## TiCrAlC [P-6m2]
PBEsol+DMFT results
Sommerfeld constant: 8.912 mJ/(mol K²)

## amorphous PSeS (atomic ratio P:Se:S = 10:77:13)
r²SCAN+rVV10 results
remark: a learned potential made the glass
phonon entropy at room temperature: 4.96 k_B per atom
zero-point energy: 29.9 meV per atom

## Ba3NbO5 [Immm]
PBEsol+DMFT results
Sommerfeld constant: 17.793 mJ/(mol K²)

## Cu3Au-type Ni3In
PBEsol+DMFT results
Sommerfeld constant: 26.444 mJ/(mol K²)
expt.: Ni3In (P63/mmc): Sommerfeld coefficient 51.6 mJ/(mol K²) (with the phonons' share taken from Ni₃Sn, at a low temperature, from the heat capacity, on a sintered polycrystal)